Computed values

r²SCAN+rVV10 run on Sn₂S₃ (001) grown on MgB₄ (100) finished: interfacial work of separation = 0.46 J/m², closest atomic contact across the interface = 1.96 Å
r²SCAN+rVV10 run on triclinic C₁₂H₁₀Cu₃N₃₆O₂ in P1̄ finished: principal EFG component V_zz at the O site = -14.0 ×10²¹ V/m², (V_xx − V_yy)/V_zz at the O site = 0.80, size of the O NMR quadrupolar coupling C_Q = 8.67 MHz, position of the highest-frequency peak in the oxygen NQR spectrum = 2.37 MHz
DFT-r2SCAN run on tetragonal Fe₂PdPt in P4/mmm finished: magnitude of the Fe spin magnetic moment with spin-orbit coupling = 3.28 μ_B, magnitude of the Pd spin magnetic moment with spin-orbit coupling = 0.38 μ_B, magnitude of the Pt spin magnetic moment with spin-orbit coupling = 0.43 μ_B, total m_s (with SOC) = 7.08 μB per formula unit
DFT-r2SCAN run on tetragonal Ba₂CaPt₄Sn₃ in P4̄m2 finished: Drude plasma frequency = 3.40 eV, RMS Fermi velocity = 4.18 ×10⁵ m/s, ρ_0λ product = 19.9 ×10⁻¹⁶ Ω m², min. plasma freq. = 2.64 eV, maximum plasma energy ħω_p = 3.73 eV, figure of merit ρλ along the optimal transport axis = 17.0 ×10⁻¹⁶ Ω m²
DFT-r2SCAN run on Ba2ScO3Br in P4/nmm finished: heat of formation = -3.2 eV/atom
DFT-r2SCAN run on orthorhombic Be₂Ga₂SnO₇ in Cmc2₁ finished: heat of formation = -2.2 eV/atom
DFT-r2SCAN run on tetragonal SrCrNiAs₂ in I4̄m2 finished: shortest Cr–As distance = 2.42 Å, shortest Ni–As distance = 2.42 Å, shortest Sr–As distance = 3.29 Å
DFT-r2SCAN run on orthorhombic MgZn in Cmcm finished: bulk modulus B_0 = 57 GPa
DFT-r2SCAN run on monoclinic Ca₄RhZn in C2/c finished: C11 = 60.6 GPa, C12 = 10.1 GPa, C13 = 14.3 GPa, C22 = 56.1 GPa, C23 = 17.3 GPa, C33 = 60.3 GPa
rev-vdW-DF2 run on CuCrO2 in R-3m finished: V/N = 11 Å3/atom [experimental value: volume = 10.91 Å³/atom (diffraction)]
M06-2X run on cubic Rb₂InBiBr₆ in Fm3̄m finished: calculated band gap = 3.2 eV
DFT-PBEsol run on rhombohedral InGa₆N₃As₄ in R3m finished: V/N = 18 Å3/atom